Sc6GeP2Se3 (C2/m) | r²SCAN | C46 -7.2 GPa
BaYAlS4 (P21/m) | r2SCAN+rVV10 | axial strain εa (%) at a volume strain of 1% 0.33 | percentage b-axis strain at 1% volumetric strain 0.44 | percent change in lattice parameter c per 1% change in volume 0.18
Bi2CaO6 (P42/mnm) | HSE06 with spin–orbit coupling | relaxation-time-normalized electrical conductivity of the undoped crystal at 600 K 0.00038 ×10¹⁸ per Ω m s | relaxation-time-normalized electrical conductivity of the undoped crystal at 900 K 0.018 ×10¹⁸ per Ω m s
OsNaCsO4 (I-4) | MACE-MPA-0 (machine-learned potential) | atomic volume 23.8 Å3/atom
Ni6HfSc5 (Immm) | r²SCAN | C44 51.0 GPa | C55 48.7 GPa | C66 50.2 GPa
RbAuCl4 (C2/c) | PBE | E_form -0.98 eV/atom; vs measured: formation enthalpy -614 kJ/mol, or -1.06 eV/atom (isoperibol solution calorimetry)
Zn12Ni5Sr2 (R-3m) | r²SCAN | mean formation energy of a set of vacancies 0.95 eV
Pb2AlNaO6 (R3), neutral point defect Al_{Pb} (site 2 of 2), 40-atom simulation cell | LDA | total spin magnetic moment of the cell 1 μB | maximum spin magnetic moment on a single atom 0.206 μB
Sn2HgMgAs4 (I-4) | r2SCAN+rVV10 | magnitude of the As quadrupole coupling constant 130 MHz | highest zero-field quadrupole resonance frequency of the As nuclei 68.1 MHz
zircon-type HfSiO4, pressure: 15 GPa | LDA | theoretical bandgap 5.61 eV; vs measured: HfSiO4 (amorphous) at ambient pressure: band gap 6.0 eV
LaCsTe2 (R-3m), (10-14) surface | band alignment in G0W0 (on r2SCAN's bands) | surface G₀W₀ ionization energy (IE) of the lowest-energy facet 5.36 eV | surface EA (G0W0) 2.69 eV
La6AtO12 (R-3) | r²SCAN | minimum astatine–oxygen bond distance d_min 2.11 angstrom | minimum lanthanum–oxygen bond distance d_min 2.35 angstrom
Al2Os (I4/mmm) | DD-RSH-CAM with spin-orbit coupling | theoretical bandgap 0.82 eV
TcZrBa2O6 (Fm-3m) | r²SCAN | avg. Bader charge (Ba) 1.58 e | avg. Bader charge (Zr) 2.60 e | avg. Bader charge (Tc) 2.12 e | avg. Bader charge (O) -1.31 e
SrMnP2O8 (P-3) | r2SCAN+U | √⟨u²⟩ per Cartesian component for Sr at 298 K 0.105 angstrom | √⟨u²⟩ per Cartesian component for Mn at 298 K 0.063 angstrom | √⟨u²⟩ per Cartesian component for P at 298 K 0.067 angstrom | √⟨u²⟩ per Cartesian component for O at 298 K 0.094 angstrom
Ba3Au9Sn2 (Immm) | r²SCAN | atomic volume 24.6 Å3/atom
InAlPBi (P-4m2) | r²SCAN | GH 27.10 GPa | Young's modulus (Voigt–Reuss–Hill average) 69.81 GPa | elastic modulus C11 95.29 GPa | elastic modulus C12 28.94 GPa | elastic modulus C13 41.03 GPa | elastic modulus C33 81.81 GPa
Mo2S3Te (Pm) | optPBE-vdW | electron band mass 0.75 m₀
cation-ordered rocksalt NbLi3O4 | r²SCAN | average linear thermal expansivity at T = 300 K 19.4 ppm/K | fully quasi-harmonic thermal expansion coefficient at 300 K 22.0 ppm/K | average Gruneisen parameter at 300 K 1.70 | thermal pressure coefficient at 300 K 5.7 MPa/K | zero-point lattice expansion ΔV/V 1.60 % of volume | mean atomic volume Vat (T = 300 K) 9.49 Å3/atom; vs measured: volume 9.30 Å³/atom (295 K, diffraction)
Ni3Ge4 (R-3m), same cell size and shape as Ir3Ge4 | r²SCAN | electronic density of states near the Fermi level (within about 0.2 eV) 0.498 states/eV per atom
Ga7BN8 (Cm) | ensemble Monte Carlo (on r2SCAN's valleys corrected by HSE06) | electron vd,max 2.61 10⁷ cm/s | average electron transit velocity for the first 50 nm traveled in a 300 kV/cm field 2.72 10⁷ cm/s | electron drift velocity vd at E = 300 kV/cm 2.60 10⁷ cm/s
ZnSrAsF (P4/nmm) | PBEsol | elastic modulus C33 79.67 GPa | elastic modulus C44 31.95 GPa | longitudinal wave velocity of the polycrystalline aggregate 4.349 km/s
CuTcSc2 (Fm-3m) | r²SCAN | rigidity modulus 53 GPa | elastic modulus 138 GPa
AgCsB2Cl8 (P-3) | r2SCAN+rVV10 | hole effective mass mh* in the (001) plane 2.7 m₀ | hole mass parallel to the c-axis 36 m₀